Compound  Space group  Case  Theory  Calculated min. direct gap [eV]  measured
RbKCaH4  I4mm, No. 107  -  rev-vdW-DF2  3.354  -
Mg3Zn3Se4Te2  P3m1, No. 156  in the unit cell of Mg3Cd3Se4Te2  r²SCANh  1.587  -
AgCuZnSiTe4  I-4  -  HISS  1.262  -
double perovskite LiLa2NbO6  -  -0.5% biaxial strain parallel to (001)  HSE06  5.174  -
SrAgTeCl  P4/nmm, No. 129  -  PBEsol+D3(BJ)  1.670  -
GaAl2As2Sb  I-4m2, No. 119  +2.25% strain along the [100] axis, no transverse cell relaxation  WC  0.661  -
AgCdSbO4  I-4  -  LAK  0.767  -
BN  Fm-3m  -  evGW0@r²SCAN  7.184  BN (hexagonal layered, P63/mmc): smallest direct gap 6.36 eV (film, 300 K, photocurrent excitation spectroscopy)